Calculations on HfTiO4 [P21212] (compare: mixture) with RPBE yield a V$_{0}$ (RPBE) of 11.77 Å³/atom and a ΔE$_{f}$ (RPBE) of -3.028 eV/atom. When HfTiO4 (orthorhombic alpha-PbO2 type, disordered, Pbcn) is measured, the formation enthalpy is -2034 kJ/mol, or -3.513 eV/atom (powder, 298 K, oxide-melt solution calorimetry with tabulated oxide enthalpies).